[r2SCAN + spin-orbit coupling] Cd2SnGeAs4 [I-4] (remark: The undoped crystal's own electrons and holes change the coefficient by 10 μV/K or more up to 10¹⁸ per cm³ at 300 K, up to 10¹⁹ at 600 K and up to 10²⁰ at 900 K, and the second set's often at heavier doping and lower temperature too. Those values, of which some even have their sign reversed, hang on the gap, and on giving electrons and holes the same relaxation time. r2SCAN usually makes a gap too narrow. HSE06 gives these bands a gap of 0.39 eV): undoped conductivity over relaxation time (a, 300 K) = 0.19 ×10¹⁸ per Ω m s, undoped conductivity over relaxation time (a, 600 K) = 0.70 ×10¹⁸ per Ω m s, undoped conductivity over relaxation time (a, 900 K) = 1.5 ×10¹⁸ per Ω m s, undoped conductivity over relaxation time (c, 300 K) = 0.29 ×10¹⁸ per Ω m s, undoped conductivity over relaxation time (c, 600 K) = 0.95 ×10¹⁸ per Ω m s, undoped conductivity over relaxation time (c, 900 K) = 1.9 ×10¹⁸ per Ω m s
[PBEsol on HSE06 bands + spin-orbit coupling] rhombohedral S₂SeZn₃ [R3m, #160]: hole mobility at 300 K (in the basal plane) = 73.80 cm²/(V s), hole mobility at 300 K (along c) = 5.961 cm²/(V s), hole mobility at 300 K (in the strained plane, on average) = 73.80 cm²/(V s), hole mobility at 300 K (normal to the strained plane) = 5.961 cm²/(V s)
[r2SCAN+rVV10 with HSE06 band edges] CdZnSe2 [I-42d], Zn vacancy, in the growth that favours it most (remark: further charges may be stable): formation energy with Fermi level in mid gap = 1.45 eV
[r2SCAN+rVV10] Mg3GaBi2 [C2/m]: elastic constant (C44) = 18.5 GPa, elastic constant (C55) = 9.9 GPa, elastic constant (C66) = 11.7 GPa, elastic constant (C15) = 5.4 GPa, elastic constant (C25) = 1.2 GPa, elastic constant (C35) = -15.1 GPa
[r2SCAN+U] BiMnVO5 [P-1]: largest spin moment within a sphere = 4.17 μB
[r2SCAN with HSE06 band edges] cubic Bi₁₂O₂₀Sn [I23, #197], interstitial O, growth conditions giving the lowest defect formation energy (remark: further charges may be stable): formation energy with Fermi level in mid gap = 1.73 eV
[r2SCAN meta-GGA] Fe5Al4 [I4/mmm]: largest atomic moment = 2.82 μB, magnetisation = 1.25 T, size of the spin polarisation at Fermi level = 39 %, lead of parallel spins over the best other order = 118 meV per magnetic atom
[r2SCAN + spin-orbit coupling] 2H-copper indium oxide, valence-band holes (remark: The undoped crystal's own electrons and holes change the coefficient by 10 μV/K or more up to 10¹⁹ per cm³ at 600 K and up to 10²⁰ at 900 K, and the second set's often at heavier doping and lower temperature too. Those values, of which some even have their sign reversed, hang on the gap, and on giving electrons and holes the same relaxation time. r2SCAN usually makes a gap too narrow. HSE06 gives these bands a gap of 1.68 eV): Seebeck coefficient at 300 K (doping 1e+18 per cm³) = 814 μV/K, Seebeck coefficient at 300 K (doping 1e+19 per cm³) = 616 μV/K, Seebeck coefficient at 300 K (doping 1e+20 per cm³) = 417 μV/K, Seebeck coefficient at 300 K (doping 1e+21 per cm³) = 221 μV/K
[r2SCAN+rVV10 with HSE06 band edges] tetragonal SeTeZn₂ [P4̄m2, #115], N substitutional on Se, growth conditions giving the lowest defect formation energy: formation energy with Fermi level in mid gap = 1.61 eV
[HSE06 + spin-orbit coupling] Cd0.125Mg0.875S/MgS on GaAs(110): electron barrier from the first layer into the second = 0.277 eV, hole barrier from the first layer into the second = 0.200 eV, calculated first layer's gap = 4.055 eV, calculated second layer's gap = 4.532 eV
[r2SCAN meta-GGA] rhombohedral BaCuZn₂ [R3̄m, #166]: lattice constant a = 4.297 Å, lattice constant c = 17.58 Å
[r2SCAN meta-GGA] orthorhombic AlNb₈ [Fmmm, #69]: absorption of a small sphere in water (400 to 700 nm) = 14 μm²/μm³, absorption of a small sphere in water (700 to 1350 nm) = 2.8 μm²/μm³
[r2SCAN meta-GGA] tetragonal Al₂As₃In₂Sb [P4̄m2, #115]: lowest optical phonon at the zone centre (negative if imaginary) = 39.71 cm⁻¹
[DFT (PBEsol)] monoclinic AlF₄GaIn₂O₄ [Cm, #8]: mean electronic relative permittivity = 3.179, long-wavelength refractive index (mean over directions) = 1.783
[r2SCAN+rVV10] amorphous Si69P21Sr10 oxide (remark: a learned potential made the glass; the cells have voids): density = 2.54 g/cm³
[r2SCAN+rVV10 with HSE06 band edges] orthorhombic Ca₂Se₄Si [Pnma, #62], Br substitutional on Se, Wyckoff 4c, x = 0.41, y = 0.25, z = 0.25, in the chemical potential limit that most favors the defect: formation energy with Fermi level in mid gap = 1.08 eV
[r2SCAN meta-GGA] orthorhombic Au₃Mg₃Pd₂ [Pmmm, #47]: mean interband ε2 from 800 to 2500 nm = 30
[ωB97X] chalcopyrite magnesium silicon arsenide, Te substitutional on Mg, substitution level 1/10: calculated widest gap near the Fermi level = 5.157 eV, calculated gap between filled and empty levels = 5.157 eV [measured: undoped MgSiAs2 (I-42d): band gap 1.83 eV]
[r2SCAN meta-GGA] δ′-dititanium nitride [I4₁/amd, #141]: net moment = 0.00 μB per atom
[r2SCAN+rVV10] triclinic BaBi₃Sb [P1̄, #2]: electrons per atom (filled shells, Ba 5p) = 6.0, band centre from the Fermi level (filled shells, Ba 5p) = -14.10 eV, electrons per atom (filled shells, Bi 6s) = 1.9, band centre from the Fermi level (filled shells, Bi 6s) = -10.87 eV, electrons per atom (filled shells, Bi 6p) = 3.3, band centre from the Fermi level (filled shells, Bi 6p) = -2.59 eV
[r2SCAN with HSE06 band edges] cubic AlAs₈Ga₇ [F4̄3m, #216], As-on-Ga antisite, Wyckoff position 4a (0, 0, 0) (remark: further charges may be stable): unpaired electrons (charge +2) = 0.00, unpaired electrons (charge +1) = 1, unpaired electrons (charge 0) = 0.00
[r2SCAN meta-GGA] orthorhombic Au₆InSb₂Sr [Cmcm, #63]: volume = 23.6 Å³ per atom
[HSE06 + spin-orbit coupling] InP/InSb₀.₁₂₅P₀.₈₇₅ heterostructure on InP(001): electron barrier from the first layer into the second = -0.094 eV, hole barrier from the first layer into the second = -0.365 eV, calculated first layer's gap = 1.384 eV, calculated second layer's gap = 0.925 eV
[r2SCAN+rVV10] monoclinic BrSTl₃ [C2/m, #12]: mean electron mass = 0.56 electron masses